Simulation summary

| Formula | Symmetry | System | Theory | Remark | Volume per atom [Å³/atom] | lab value |
|---|---|---|---|---|---|---|
| CH2ClF | P21 | at 2 GPa | HSE06+D3 | - | 12 | CH2ClF (P21) at ambient pressure: volume = 13.39 Å³/atom (30 K, diffraction) |
| tetragonal RuSn<sub>2</sub> | I4/mcm | -2% biaxial strain in the (110) plane | optB88-vdW | - | 20 | unstrained RuSn2 (I4/mcm): volume = 19.37 Å³/atom (diffraction) |
| tetragonal Ba<sub>2</sub>CoPtN | P4/mmm | at 4 GPa | r²SCAN+rVV10 | - | 21 | - |
| rhombohedral CuAgSn<sub>6</sub> | R-3 | - | PET-OMat-S (machine-learned potential) | - | 25 | - |
| orthorhombic AlRuGa | Cmcm | - | WC | - | 14 | - |
| Mg2CuGaSe4 | I-4 | at 6 GPa | MACE-MPA-0+D3(BJ) (machine-learned potential) | - | 22 | - |
| CaMgMo2N4 | P21/m | - | r2SCAN | - | 11 | - |
| orthorhombic ScTi<sub>2</sub>Mn | Immm | - | r2SCAN | - | 18 | - |
| Ba2BiBr | R-3m | - | HSE06 | - | 44 | - |
| SnGe3 | P3m1 | -2% uniaxial strain along [11-20] | r²SCAN-L | - | 26 | - |
| Ba2CuTeO6 | I4/mmm | - | r²SCAN+U | - | 14 | Ba2CuTeO6 (I4/m): volume = 13.50 Å³/atom (diffraction) |
| monoclinic Hg<sub>3</sub>BiClI<sub>2</sub> | Pm | - | r2SCAN | - | 38 | - |
| La2MnCoSi6 | Amm2 | - | mBEEF | - | 17 | - |
| orthorhombic CaNi | Pnma | - | r2SCAN | - | 22 | - |
| rhombohedral HgZn<sub>3</sub>OTe<sub>3</sub> | R3m | - | HSE06 | - | 26 | - |
| 2H-elemental silicon | - | +0.5% uniaxial strain along [0001] | modified Tersoff (force field) | - | 20 | unstrained Si (Fd-3m): volume = 20.02 Å³/atom (diffraction) |
| tetragonal KCuCl<sub>2</sub>F | I4/mcm | - | r2SCAN | - | 20 | - |
| hexagonal SrCuSi | P6<sub>3</sub>/mmc | - | PET-OMat-S (machine-learned potential) | - | 23 | - |
| orthorhombic Hf<sub>4</sub>Zr<sub>2</sub>GaBi<sub>2</sub> | Amm2 | - | PBEsol | - | 22 | - |
| rhombohedral LaCuO<sub>3</sub> | - | +0.5% biaxial strain in the (0001) plane | r2SCAN | - | 12 | unstrained LaCuO3 (R-3c): volume = 11.54 Å³/atom (diffraction) |
| tetragonal MnZn<sub>2</sub> | P4/mmm | - | TM | not the ground state | 16 | - |
| trigonal NiBiTe | P3m1 | - | r2SCAN | - | 24 | - |
| YCd2 | Cmcm | - | vdW-DF3-opt2 | - | 24 | YCd2 (P-3m1): volume = 24.09 Å³/atom (diffraction) |
| orthorhombic La<sub>3</sub>Cu<sub>2</sub>Ge<sub>3</sub> | Cmcm | - | r2SCAN | - | 23 | - |
| trigonal Ti<sub>2</sub>Cu<sub>12</sub>O | P-3 | - | r2SCAN | - | 12 | - |
| rhombohedral zinc monoxide (ZnO) | R3m | - | r2SCAN | - | 12 | ZnO (P63mc): volume = 11.80 Å³/atom (diffraction) |
| rhombohedral HfNb<sub>3</sub>S<sub>6</sub> | R-3 | - | HSE06 | - | 21 | - |
| C16H12FeN6S4 | P21/c | - | r²SCAN+rVV10 | - | 12 | - |
| ordered SnS0.25Se0.25Te0.5 | C2/m, #12 | - | r2SCAN | - | 29 | - |
| cubic Ag<sub>3</sub>Cu | Pm-3m | - | PBEsol | - | 15 | - |
| monoclinic BaSrMgB<sub>2</sub>S<sub>6</sub> | Cm | -2% biaxial strain in the (100) plane | PET-MAD-S 1.6 (machine-learned potential) | - | 21 | - |
| orthorhombic CsH<sub>2</sub>F | Pmmn | - | r²SCAN+rVV10 | - | 18 | - |